Computed values

Cu2O(SeO4) [C2/c] by DFT (r2SCAN) -> ρ_calc 5.14 g/cc, cohesive energy (E_coh) 3.71 eV/atom
rhombohedral SnSb2Te [R-3m, rhombohedral] by DFT (r2SCAN) -> net spin moment 0.00 μB per atom
hexagonal DyCo3B2 [P6/mmm, hexagonal] by DFT (r2SCAN) -> G-modulus 142 GPa, Young's modulus of elasticity 348 GPa
MgAl2Se4 [Fd-3m] by DFT-PBEsol -> average volume per atom 22.1 Å³ per atom
LaCrOSe2 [Pnma] by DFT-PBE -> computed band gap 0.69 eV
VGeSi [I4mm], on the lattice of WGeSi by DFT (r2SCAN) -> D(E) averaged from about 0.2 eV below to about 0.2 eV above EF 0.420 states/eV per atom, mean Fermi velocity ⟨vF⟩ 5.141 10⁵ m/s
trigonal CrRhTe2 [P-3m1, trigonal] by DFT (r2SCAN) -> ρ_calc 7.93 g/cc, ΔE vs. competing phases 96 meV atom⁻¹, cohesive energy (E_coh) 3.68 eV/atom, N(EF) 0.62 per eV per atom
Lu6FeGe2 [P-62m] by DFT (r2SCAN) -> ρ_calc 9.98 g/cc, ΔE vs. competing phases 45 meV atom⁻¹, cohesive energy (E_coh) 4.75 eV/atom
AlB7N8 [Amm2] by DFT (LDA) (remark: doubtful) -> mh* (harmonic average over directions) 1.111 m₀
orthorhombic HfTaN3 [Pmm2, orthorhombic] by DFT (r2SCAN) -> ρ_calc 12.35 g/cc, ΔE vs. competing phases 207 meV atom⁻¹, cohesive energy (E_coh) 7.08 eV/atom, N(EF) 0.08 per eV per atom
trigonal HfTi2C3 [P-3m1, trigonal] by DFT (r2SCAN) -> average volume per atom 10.9 Å³ per atom
cubic BaNi2F6 [Fm-3m, cubic], start: r²SCAN by spin-polarised G0W0 from r2SCAN (with PBEsol+U's spin-orbit coupling added) -> QP gap Eg (G0W0/r2SCAN, with spin-orbit interaction) 6.63 eV, splitting between majority- and minority-spin CBMs in r²SCAN-based G0W0 with spin-orbit interaction 0.00 eV, E(lowest empty d) − E_CBM (G₀W₀/r²SCAN + SOC) 0.00 eV
In2AlNAs2 [Imm2], neutral Al vacancy, 30-atom cell by DFT (r2SCAN) -> D(E) averaged from about 0.4 eV below to about 0.4 eV above EF 0.326 states/eV per atom
rhombohedral Ca3LaAs3 [R3c, rhombohedral] by hybrid DFT (HSE06) -> computed min. direct gap 1.63 eV
monoclinic La3YO6 [Cm, monoclinic], -1% biaxial strain in the (001) plane by DFT-PBEsol -> unit-cell edge length a 13.49 Å, b-axis lattice constant 3.820 Å, c 6.690 Å, ρ_calc 6.635 g/cc, mean NN distance 2.320 Å, minimum distance from Y to its nearest neighbors 2.207 Å
B2PSb [P-4m2], at 2 GPa by GW (G0W0 from PBEsol) -> computed band gap 1.09 eV
cubic Ti2FeNi [Fm-3m, cubic] by DFT-PBE -> ρ_calc 6.58 g/cc, ΔE vs. competing phases 52 meV atom⁻¹, cohesive energy (E_coh) 5.42 eV/atom, N(EF) 1.10 per eV per atom
tetragonal potassium tetrabromoplatinate(II) [P4/mmm, tetragonal], +2% biaxial strain in the (001) plane by DFT (LDA) -> computed direct band gap 1.289 eV
wurtzite germanium carbide [P63mc, hexagonal], at 4.5 GPa by GW (G0W0 from PBEsol) -> computed band gap 3.18 eV
ilmenite-type magnesium metastannate by hybrid DFT (HSE06) -> computed band gap 4.51 eV [measured: MgSnO3 (phase not stated): optical gap = 3.38 eV (film, direct allowed, spray-deposited from 1:1 Mg:Sn solution, annealed at 500 C, Tauc plot)]
KTiIO6 [P312] by DFT (r2SCAN) -> high-frequency dielectric constant ε∞ 3.43
B2AsSb [R3m], at 2 GPa by DFT-PBEsol -> average volume per atom 15.5 Å³ per atom
cubic YAg [Pm-3m, cubic] by DFT (LDA) -> average volume per atom 22.1 Å³ per atom [measured: volume = 23.52 Å³/atom (diffraction)]
FrTaCl6 [C2/c] by rev-vdW-DF2 -> average volume per atom 29.3 Å³ per atom